{"compound": "Hf2Mo2C3", "space_group": "C2/m", "method": "r²SCAN", "remark": "metallic, and in good metals electrons carry most of the heat", "ratio of bulk modulus to shear modulus": 1.72, "longitudinal acoustic velocity [km/s]": 6.02, "shear sound velocity [km/s]": 3.44, "Debye velocity [km/s]": 3.83, "ΘD [K]": 488, "theoretical minimum κL [W/(m·K)]": 1.3}
{"compound": "GaN with an a-Sc0.7B0.3O0.91N0.39 overlayer", "method": "r²SCAN with hybrid band edges", "remark": "a learned potential made the glass; this method failed a lab check: barrier for electrons", "electron tunneling barrier [eV]": 1.813}
{"compound": "CZTS (Cu2ZnSnS4)", "space_group": "I-42m", "method": "r²SCAN", "remark": "without LO-TO splitting", "highest phonon wavenumber at q = 0 (without LO–TO splitting) [1/cm]": 349, "expt.": "Cu2ZnSnS4 (I-4): highest zone-centre phonon = 352 cm⁻¹ (single crystal, polarised Raman scattering)"}
{"compound": "Ca2Pd3Au4", "space_group": "Fmmm", "method": "r²SCAN", "first-neighbor distance r(Pd–Pd) [angstrom]": 2.67, "first-neighbor distance r(Au–Au) [angstrom]": 2.74, "nearest-neighbour Ca–Au distance [angstrom]": 3.11}
{"compound": "WCoP2", "space_group": "P63/mmc", "method": "r²SCAN", "SC gap [meV]": 0.15, "relative spread of the superconducting gap [%]": 61, "superconducting London penetration depth [nm]": 53, "coherence length ξ [nm]": 450, "Sommerfeld constant γ including the electron-phonon factor (1 + λ) [mJ/(K² mol of formula units)]": 6.6, "Fermi-level density of states g(EF) summed over spin [per eV per atom]": 0.48}
{"compound": "body-centered tetragonal niobium dioxide", "space_group": "I41/a", "method": "BEEF-vdW", "V/N [Å³/atom]": 12.1, "expt.": "volume = 11.71 Å³/atom (diffraction)"}
{"compound": "CaLaTi2O6", "space_group": "Pc", "method": "r²SCAN+U", "electron effective mass along [010] [m₀]": 0.81, "conduction-band effective mass at 7° from the a axis [m₀]": 1.0, "electron effective mass at 7° from the normal to the ab plane [m₀]": 1.9}
{"compound": "Cs4NpBr7", "space_group": "C2/m", "method": "r²SCAN+U", "net magnetization [μB per atom]": 0.33}
{"compound": "CaMgPt2O6", "space_group": "R3", "method": "GGA-PBEsol", "remark": "doubtful", "average ε∞": 10.79, "zero-frequency electronic refractive index (directional average)": 3.285}
{"compound": "Ce2Ni5Ga5", "space_group": "Pmmm", "method": "r²SCAN", "B0 [GPa]": 118}
{"compound": "CuIrTeO6", "space_group": "C2/c", "method": "r²SCAN+U", "abs(m_spin) on Cu (SOC) [Bohr magnetons]": 0.69, "abs(m_spin) on Ir (SOC) [Bohr magnetons]": 0.37, "total spin moment M_spin with spin–orbit coupling (SOC) [μB per formula unit]": 1.74}
{"compound": "C16H12FeN8", "space_group": "C2/c", "method": "r²SCAN+rVV10", "effective hole mass along a direction tilted 15° from the normal to the b–c plane [m₀]": 0.66, "effective hole mass parallel to b [m₀]": 18}
{"compound": "La3Zn4Ga4", "space_group": "Immm", "method": "r²SCAN", "net magnetization [μB per atom]": 0.00}
{"compound": "Mg4Sn3", "space_group": "Immm", "system": "at 1.5 GPa", "method": "r²SCAN", "remark": "doubtful: the k-mesh, or the interpolation on it, may be too coarse", "length of lattice vector a [angstrom]": 3.241, "b [angstrom]": 4.296, "cell parameter along the c axis [angstrom]": 22.75, "smallest first-neighbour distance of magnesium [angstrom]": 3.054, "longest Mg bond length in the first coordination shell [angstrom]": 3.304}
{"compound": "CuIrSiS4", "space_group": "Imma", "system": "at 600 K", "method": "r²SCAN", "frequency ω at which the normalized cumulative κL reaches 50% [1/cm]": 55, "frequency ω at which the normalized cumulative κL reaches 90% [1/cm]": 159}
{"compound": "Cd5Te4S", "space_group": "R3m", "system": "300 K", "method": "r²SCAN+rVV10", "lattice thermal conductivity along the a axis within a single 100 nm grain [W/(m·K)]": 1.8, "single-grain lattice thermal conductivity κl (b axis, 100 nm grain) [W/(m·K)]": 1.8, "c-axis lattice thermal conductivity of a single 100 nm grain [W/(m·K)]": 1.4}